Calculated properties

crystal; symmetry; system; method; remark; result; measured
zinc-blende CdS; -; +1% biaxial strain in the (111) plane; DD-PBE0; -; calculated direct gap Eg,dir 2.017 eV; unstrained CdS (F-43m): band gap 2.5 eV
BaSr3Al8; #156; -; r²SCAN; -; product of resistivity and electron mean free path along the least favourable axis 23.7 ×10⁻¹⁶ Ω m²; -
SrGa2O4; #14; -; HSE; -; calculated band gap 4.53 eV; SrGa2O4 (phase not stated): optical gap 4.7 eV (optical absorption)
RhAu4; I4/m; -; r²SCAN; -; "average partial charge on rhodium by Bader partitioning 0.16 e; average partial charge on gold by Bader partitioning -0.04 e"; -
C10H8N2O8; #14; -; r2SCAN+rVV10; -; "∂Eg/∂p -81.6 meV/GPa; calculated change in band gap per unit volumetric strain 1.74 eV; calculated volume deformation potential of the minimum direct band gap 2.34 eV; modulus of hydrostatic compression 21.3 GPa"; -
BaPtSb; #109; -; r2SCAN+rVV10; -; "modulus of rigidity (G) 29.3 GPa; Young's modulus E 77.3 GPa; Poisson's ratio 0.32; D_calc 8.77 g/cm³; modulus of hydrostatic compression 69.8 GPa; universal anisotropy factor AU 0.10"; -
BaGe2As2; #105; -; HSE06 + SOC; -; "electrical conductivity per relaxation time σ/τ of the undoped material at 600 K 0.0049 ×10¹⁸ per Ω m s; electrical conductivity per relaxation time σ/τ of the undoped material at 900 K 0.084 ×10¹⁸ per Ω m s"; -
Sc4SbN3; P63/mmc; -; r²SCAN; -; calculated SOC-corrected band gap 0.00 eV; -
NaY(CO3)F2; #62; -; r²SCAN; -; "rms displacement of C along the a axis at 298 K 0.074 angstrom; r.m.s. amplitude of vibration of carbon parallel to the b axis at 298 K 0.125 angstrom; root-mean-square displacement of carbon along the c axis at 298 K 0.083 angstrom; rms displacement of O along the a axis at 298 K 0.085 angstrom; r.m.s. amplitude of vibration of oxygen parallel to the b axis at 298 K 0.193 angstrom; root-mean-square displacement of oxygen along the c axis at 298 K 0.093 angstrom"; -
MnCuZn2; #225; -; r²SCAN; -; average volume per atom 13.2 Å^3/atom; -
C12H12Na2O14Rb2; #2; -; r2SCAN+rVV10; "has imaginary modes; without LO-TO splitting"; ω_max(Γ) 3537 cm⁻¹; -
AlRhF6; R-3; at 600 K; r²SCAN; -; "phonon frequency below which 50% of the heat is carried for a grain size of 100 nm 97 cm⁻¹; phonon frequency below which 90% of the heat is carried for a grain size of 100 nm 304 cm⁻¹"; -
hexagonal Th2Co7; -; -; r²SCAN; -; density of states at the Fermi energy 0.98 per eV per atom; -
HfTi4N6; #63; -; r²SCAN; -; "L* 58; color coordinate a* -8; b* coordinate in CIELAB colour space -11; CIELAB chroma C* 13"; -
cubic Gd2O3(110) deposited on cubic Xe(110); -; -; r2SCAN+rVV10; -; "work of separation 0.19 J/m^2; minimum atom–atom distance between film and substrate 3.36 angstrom; interface dipole barrier 0.14 eV"; -
amorphous Zr66La34 oxide; -; -; r²SCAN; a learned potential made the glass; zero-frequency dielectric constant 24.322; -